The first ionization energy of the europium (Eu) atom is 5.67 eV. The first ionization energy of neon (Ne) is 21.56 eV.